When Cr2P2O7 (C2/c) is measured, the volume is 11.83 Å³/atom (140 K, diffraction). PBEsol predicts that Cr2P2O7 in P21/c has an atomic volume of 12 Å^3/atom. r²SCAN+rVV10 predicts that SrCe2PuAs4 in P2/m has a μ0M of 0.22 T and a spin polarisation P(EF) of -14 %. PET-OMAD-S (machine-learned potential) gives Cd5Cu in P4/mmm a lowest Γ-point phonon frequency excluding acoustic modes (imaginary reported as negative) of 30.30 cm⁻¹. r²SCAN+rVV10, against HSE06's band edges gives P substituting for S (PS) in BiW2Se2S2BrCl2 in P1 an acceptor charge transition level referenced to the VBM of 0.32 eV and a depth ΔE of the deepest defect level from the closer of Ec and Ev of 0.32 eV. PBEsol predicts that LiFe2Si in Fm-3m (remark: without LO-TO splitting) has a highest optical phonon frequency at Γ of 543 cm⁻¹. r2SCAN gives Zn3WN4 in I-42m a shear modulus of 68.1 GPa, a modulus of elasticity of 179 GPa, a ν of 0.32, a density ρ of 7.46 g cm⁻³, a bulk modulus of 163 GPa and an AU of 0.55. HSE06 gives Cu2InScSe3S in P1 a calculated lowest direct bandgap of 2.055 eV. r2SCAN predicts that ZrRh6Ga5 in Cmmm has an elastic constant C11 of 294 GPa, an elastic constant C12 of 145 GPa, an elastic constant C13 of 180 GPa, an elastic constant C22 of 300 GPa, an elastic constant C23 of 175 GPa and an elastic constant C33 of 249 GPa. r2SCAN gives In2CrTeO8 in Cmmm (T = 300 K) a lattice thermal conductivity along the a axis of 22 W/m-K, a κ_lat (b axis) of 12 W/m-K and a c-axis lattice thermal conductivity of 22 W/m-K. r2SCAN gives Mn2Ge in P6_3/mmc a B0 of 87 GPa. r²SCAN+rVV10 predicts that InP(110) deposited on CaTe(100) has a work of separation of 0.363 J/m2, a shortest distance across the interface of 2.88 Å and an interface dipole Δ of 0.811 eV. r2SCAN gives K2PuHfS4 in P2/m an atomic volume of 25 Å^3/atom. r²SCAN with HSE06 band edges gives an Ag monovacancy (VAg) in ordered AgIn0.5Ga0.5S2 in I-4 (2c site (0, 0.5, 0.25), most favorable growth conditions for this defect) an E_form (EF at midgap) of 0.38 eV. MACE-MPA-0 (machine-learned potential) predicts that MgSiB4 in Pmmm has a ΔE relative to the P6/mmm configuration of 16.59 meV/atom. r2SCAN predicts that LaFe4Ge6 in I-42m has an atomic volume of 16 Å^3/atom. PBEsol gives Hg6S2Se3Te in P3m1 a lowest Γ-point phonon frequency excluding acoustic modes (imaginary reported as negative) of 14.53 cm⁻¹, an orientation-averaged phonon thermal conductivity at 300 K of 0.418 W/m-K, a 300 K lattice thermal conductivity (LTC) transverse to the c axis of 0.451 W/m-K and a directionally averaged lattice thermal conductivity at 300 K without isotope scattering of 0.419 W/m-K.